First-principles data

Ge4As2Te7 (R-3m); r2SCAN+rVV10; effective mass of electrons in the (001) plane 0.11 m_e; me*[001] 0.66 m_e
Ba4CaTe5 (#166); r2SCAN+rVV10; average electron effective mass 0.39 m_e
Nb3Ir4Ga (#123); r2SCAN; unscreened Drude ħω_p 6.55 eV; minimum principal-axis bare plasma energy ħω_p,min 5.36 eV; solar absorptance at zero transmittance 39 %; visible light transmission (VLT) through a 10 nm film 14 %; width of the hyperbolic region 0.00 eV; ⟨ε2^inter⟩ (800–2500 nm) 21
quartz-type GeO2; r2SCAN+rVV10; cell volume per atom 13.2 Å³/atom [measured: volume 13.54 Å³/atom (298 K, diffraction)]
AgTaO3 (#62); r2SCAN; non-SOC r2SCAN band gap 2.32 eV
PbSi4C5 (#119); GFN1-xTB (tight binding); cell volume per atom 12.3 Å³/atom
Sc7Ru3 (#12); r2SCAN; mean Bader atomic volume of scandium 12.8 Å3; mean Bader atomic volume of ruthenium 33.2 Å3
InAl2P3 (#9), free carriers (electrons); HSE06 + spin-orbit coupling; (PF/τ)_max (300 K) 8.3 ×10¹⁰ W/(m K² s); (PF/τ)_max (600 K) 25 ×10¹⁰ W/(m K² s); (PF/τ)_max (900 K) 45 ×10¹⁰ W/(m K² s)
4H-SiC channel with an a-LaPO4 dielectric; r2SCAN with hybrid band edges (remark: a learned potential made the glass); valence band offset of 4H-SiC with respect to LaPO4 1.899 eV
Sr2Pt3SnGe4 (#115); r2SCAN; width of the hyperbolic region 0.00 eV; ⟨ε2^inter⟩ (800–2500 nm) 34
Nb3Ag2 (#69); HSE06; DOS near EF (about ±0.4 eV) 0.506 states/eV per atom
Ac6US12 (#148); r2SCAN+rVV10; E above hull 82 meV atom⁻¹; atomization energy per atom 5.75 eV per atom; calculated density 5.84 g cm⁻³; DFT+SOC formation energy -2.282 eV per atom
TlMoBr5 (P-1); r2SCAN+U+rVV10; E above hull 90 meV atom⁻¹; calculated density 5.51 g cm⁻³; DFT+SOC formation energy -0.700 eV per atom
CaLaSeS (#160); r2SCAN+rVV10; ε″ (interband, 3 eV) 0.96; ε″ (interband, 5 eV) 5.8
Y4Si2O7S3 (#141), V_S center, site 4a at 0 0.75 0.12; DD-RSH-CAM (remark: further charges may be stable); ε(+2/+1) − Ev 3.40 eV; Ec − ε(+2/+1) 0.80 eV; ε(+1/0) − Ev 3.84 eV; Ec − ε(+1/0) 0.36 eV
ZnC2O4N4H6 (Pc); r2SCAN+rVV10; cell volume per atom 8.2 Å³/atom [measured: volume 8.71 Å³/atom (diffraction)]
Co6NS8 (Cm), no spin; r2SCAN; calculated density 4.98 g cm⁻³; atomization energy per atom 4.08 eV per atom; total DOS at the Fermi energy 0.607 per eV per atom
PtRh4 (#87); HSE06; C33 452.3 GPa; C44 178.2 GPa; Hill-averaged Poisson ratio 0.277; polycrystalline longitudinal sound velocity 5.809 km s⁻¹; polycrystalline transverse sound velocity 3.224 km s⁻¹; Debye temperature (elastic) 445.7 K
chalcopyrite InGaSb2 (110) surface, top layer Sb, then InGa; r2SCAN+rVV10; change in distance of the outermost Sb atoms from the slab midplane on relaxation 0.28 Å
Y3ScO6 (#146); AK13 (remark: doubtful); average electron effective mass 2.24 m_e
Ta2Cr3Mn (#166); r2SCAN; abs(CQ) for Cr 4.90 MHz; highest pure quadrupole resonance frequency of chromium 2.69 MHz; Vzz at the Mn nucleus -1.67 ×10²¹ V/m²; EFG asymmetry parameter η at the Mn site 0.47; abs(CQ) for Mn 13.3 MHz; highest pure quadrupole resonance frequency of manganese 3.84 MHz
RhMn3Ag2 (#6); HSE06 (remark: doubtful); E_form -0.15 eV per atom
RaPtPoO6 (#149); r2SCAN; valence-band separation Ev1 − Ev2 0.06 eV
BiNbO4 (#2); r2SCAN; E_form -2.30 eV per atom
Bi2SeS2 (#166); HSE06; theoretical smallest direct gap 1.35 eV
monolayer HfS2/Cu(111); r2SCAN+rVV10; unrelaxed W_sep 0.943 J/m^2; interface distance d 2.276 Å; work function Φ of the contact 4.975 eV; vacuum level change (sheet-covered minus bare surface) 0.027 eV
BiAlMoO6 (#33); r2SCAN+U; cell volume per atom 11.6 Å³/atom
Ba4B2ON4 (Cmce), C on O's site; r2SCAN with HSE06 band edges; ε(-1/-2) − Ev 3.26 eV; Ec − ε(-1/-2) 0.74 eV
RuIr3Co, film, in (001) orientation,, about 10 Å thick (on the ordered crystal's own axes); r2SCAN (remark: doubtful); WF 5.19 eV
NaCu3MnS4 (#215); r2SCAN; dip position in the reflection spectrum 600 nm; reflectivity at the dip 13 %
Si2GeSn (P3m1), -3% biaxial strain in the (10-10) plane, other dimensions held; SCAN+rVV10; theoretical band gap 0.00 eV
Cs4ZnH6 (#8); r2SCAN+rVV10; number of electrons in occupied 5p states per Cs atom 6.0; normalized first moment of the occupied Cs 5p projected density of states about the VBM -8.40 eV; number of electrons in occupied 3d states per Zn atom 10; normalized first moment of the occupied Zn 3d projected density of states about the VBM -5.70 eV; number of electrons in occupied 1s states per H atom 1.6; normalized first moment of the occupied H 1s projected density of states about the VBM -1.41 eV